DFT results

PbTiO3 (100) (P4mm) covered by PdTe2 (0001) (P-3m1) | r2SCAN+rVV10 (remark: this method failed a lab check: work of separation) | work of separation 0.421 J/m²
AlTaO4 (I41md) | r2SCAN | volume 10.3 Å³ per atom [experiment: AlTaO4 (C2/m): volume 11.73 Å³/atom (diffraction)]
monoclinic La4B4Br5 (C2/m), (001)-oriented surface, a half-occupied layer of Br termination above Br and La | r2SCAN+rVV10 | tensile surface stress averaged over directions -0.1 N/m
hexagonal Sc3Zn4Sn2 (P-62m) | PBEsol | volume 18.5 Å³ per atom